Within r2SCAN+rVV10, P2Se6Zr (space group R3) (at 600 K) is found to have a lattice thermal conductivity (a) of 1.4 W/(m K), a lattice thermal conductivity (b) of 1.4 W/(m K) and a lattice thermal conductivity (c) of 0.43 W/(m K). Within DFT (r2SCAN), tetragonal copper cadmium germanium selenide (at 300 K) is found to have a lattice thermal conductivity of 4.0 W/(m K), an isotopically pure lattice thermal conductivity of 4.0 W/(m K), a lattice thermal conductivity in 100 nm grains of 1.9 W/(m K), a lattice thermal diffusivity of 2.3 mm²/s, an isochoric heat capacity of 1.71 MJ/(m³ K) and a heat capacity weighted anharmonic linewidth percent of frequency of 4.0. BaBiMg2Sb (space group P3m1) (at 600 K) was studied in r2SCAN+rVV10, where its lattice thermal conductivity (a) equals 2.5 W/(m K), its lattice thermal conductivity (b) equals 2.5 W/(m K) and its lattice thermal conductivity (c) equals 2.0 W/(m K). Within r2SCAN+rVV10, CdCsTe3Y (space group Cmcm) (at 300 K) is found to have a lattice thermal conductivity of 1.1 W/(m K), an isotopically pure lattice thermal conductivity of 1.1 W/(m K), a lattice thermal conductivity in 100 nm grains of 0.89 W/(m K), a lattice thermal diffusivity of 1.0 mm²/s, an isochoric heat capacity of 1.10 MJ/(m³ K) and a heat capacity weighted anharmonic linewidth percent of frequency of 2.2. Within DFT (r2SCAN), MgHgS2 (space group Pna21) (at 300 K) is found to have a lattice thermal conductivity of 0.98 W/(m K), an isotopically pure lattice thermal conductivity of 0.99 W/(m K), a lattice thermal conductivity in 100 nm grains of 0.75 W/(m K), a lattice thermal diffusivity of 0.63 mm²/s, an isochoric heat capacity of 1.55 MJ/(m³ K) and a heat capacity weighted anharmonic linewidth percent of frequency of 3.8. BiTeI (space group P3m1) (at 300 K) was studied in r2SCAN+rVV10, where its lattice thermal conductivity (a) equals 3.1 W/(m K), its lattice thermal conductivity (b) equals 3.1 W/(m K) and its lattice thermal conductivity (c) equals 0.76 W/(m K). Experiment gives it a thermal conductivity of 0.86 W/(m K) (in the basal plane, 295 K, less the electrons' part) and a thermal conductivity of 1 W/(m K) (polycrystal, 300 K, less the electrons' part, laser flash with Dulong-Petit heat capacity). Cd2Sb2Sr (space group P-3m1) (at 300 K) was studied in r2SCAN+rVV10, where its lattice thermal conductivity (a) equals 3.0 W/(m K), its lattice thermal conductivity (b) equals 3.0 W/(m K) and its lattice thermal conductivity (c) equals 2.0 W/(m K). Measurements on it find a thermal conductivity of 2 W/(m K) (polycrystal, 300 K, less the electrons' part). FeMoSi (space group F-43m) (at 600 K) was studied in DFT (r2SCAN), where its lattice thermal conductivity equals 19 W/(m K), its isotopically pure lattice thermal conductivity equals 20 W/(m K), its lattice thermal conductivity in 100 nm grains equals 13 W/(m K), its lattice thermal diffusivity equals 6.7 mm²/s, its isochoric heat capacity equals 2.87 MJ/(m³ K) and its heat capacity weighted anharmonic linewidth percent of frequency equals 0.77. Within DFT (r2SCAN), ceria (cerium dioxide) (at 600 K) is found to have a lattice thermal conductivity of 6.9 W/(m K), an isotopically pure lattice thermal conductivity of 6.9 W/(m K), a lattice thermal conductivity in 100 nm grains of 6.0 W/(m K), a lattice thermal diffusivity of 2.3 mm²/s, an isochoric heat capacity of 2.94 MJ/(m³ K) and a heat capacity weighted anharmonic linewidth percent of frequency of 5.0. calcium nitride bromide (Ca2NBr) (space group R-3m) (at 600 K) was studied in DFT (r2SCAN), where its lattice thermal conductivity (a) equals 3.1 W/(m K), its lattice thermal conductivity (b) equals 3.1 W/(m K) and its lattice thermal conductivity (c) equals 1.7 W/(m K). CaCoN (space group P42/mmc) (at 300 K) was studied in DFT (r2SCAN), where its lattice thermal conductivity (a) equals 29 W/(m K), its lattice thermal conductivity (b) equals 29 W/(m K) and its lattice thermal conductivity (c) equals 7.5 W/(m K). beta-potassium ditelluride (space group P63/mmc) (at 300 K) was studied in r2SCAN+rVV10, where its lattice thermal conductivity (a) equals 0.63 W/(m K), its lattice thermal conductivity (b) equals 0.63 W/(m K) and its lattice thermal conductivity (c) equals 0.45 W/(m K). Within r2SCAN+U, NiScGaO4 (space group Imma) (at 300 K) is found to have a lattice thermal conductivity of 29 W/(m K), an isotopically pure lattice thermal conductivity of 29 W/(m K), a lattice thermal conductivity in 100 nm grains of 12 W/(m K), a lattice thermal diffusivity of 9.9 mm²/s, an isochoric heat capacity of 2.90 MJ/(m³ K) and a heat capacity weighted anharmonic linewidth percent of frequency of 1.1. Mg2Nb2NiO8 (space group C2/c) (at 600 K) was studied in r2SCAN+U, where its lattice thermal conductivity (a) equals 2.9 W/(m K), its lattice thermal conductivity (b) equals 3.1 W/(m K) and its lattice thermal conductivity (c) equals 3.8 W/(m K). Within DFT (r2SCAN), AsPSiZn (space group Cc) (at 600 K) is found to have a lattice thermal conductivity (a) of 10 W/(m K), a lattice thermal conductivity (b) of 9.5 W/(m K) and a lattice thermal conductivity (c) of 11 W/(m K). LiAlSi2O6 (space group C2/c) (at 300 K) was studied in DFT (r2SCAN), where its lattice thermal conductivity equals 4.7 W/(m K), its isotopically pure lattice thermal conductivity equals 4.7 W/(m K), its lattice thermal conductivity in 100 nm grains equals 3.8 W/(m K), its lattice thermal diffusivity equals 1.8 mm²/s and its isochoric heat capacity equals 2.70 MJ/(m³ K). Measurements on it find a thermal conductivity of 5.65 W/(m K) (spodumene, 298 K, natural). Ba2GeTe2Se2 (space group P21/m) (at 600 K) was studied in r2SCAN+rVV10, where its lattice thermal conductivity (a) equals 0.47 W/(m K), its lattice thermal conductivity (b) equals 0.53 W/(m K) and its lattice thermal conductivity (c) equals 0.51 W/(m K). Al3CrO6 (space group Pc) (at 300 K) was studied in r2SCAN+U, where its lattice thermal conductivity equals 26 W/(m K), its isotopically pure lattice thermal conductivity equals 26 W/(m K), its lattice thermal conductivity in 100 nm grains equals 14 W/(m K), its lattice thermal diffusivity equals 8.6 mm²/s, its isochoric heat capacity equals 3.06 MJ/(m³ K) and its heat capacity weighted anharmonic linewidth percent of frequency equals 0.74. Within r2SCAN+rVV10, germanium phosphide (GeP) (space group R-3m) (at 600 K) is found to have a lattice thermal conductivity (a) of 29 W/(m K), a lattice thermal conductivity (b) of 29 W/(m K) and a lattice thermal conductivity (c) of 3.9 W/(m K). Within DFT (r2SCAN), Sr2GaTaO6 (space group C2/m) (at 600 K) is found to have a lattice thermal conductivity of 2.6 W/(m K), an isotopically pure lattice thermal conductivity of 2.6 W/(m K), a lattice thermal conductivity in 100 nm grains of 2.5 W/(m K), a lattice thermal diffusivity of 0.82 mm²/s, an isochoric heat capacity of 3.17 MJ/(m³ K) and a heat capacity weighted anharmonic linewidth percent of frequency of 7.0. Within r2SCAN+rVV10, calcium phosphide (Ca3P2) (space group C2/m) (at 300 K) is found to have a lattice thermal conductivity (a) of 2.6 W/(m K), a lattice thermal conductivity (b) of 3.0 W/(m K) and a lattice thermal conductivity (c) of 2.6 W/(m K). rhodium tetrafluoride (RhF4) (space group Fdd2) (at 600 K) was studied in DFT (r2SCAN), where its lattice thermal conductivity (a) equals 2.4 W/(m K), its lattice thermal conductivity (b) equals 3.2 W/(m K) and its lattice thermal conductivity (c) equals 1.6 W/(m K). Within DFT (r2SCAN), AgMnS4Sn (space group Imma) (at 300 K) is found to have a lattice thermal conductivity (a) of 2.1 W/(m K), a lattice thermal conductivity (b) of 2.7 W/(m K) and a lattice thermal conductivity (c) of 1.9 W/(m K). In2MgO6Sn (space group R3) (at 600 K) was studied in DFT (r2SCAN), where its lattice thermal conductivity (a) equals 5.0 W/(m K), its lattice thermal conductivity (b) equals 5.0 W/(m K) and its lattice thermal conductivity (c) equals 5.0 W/(m K).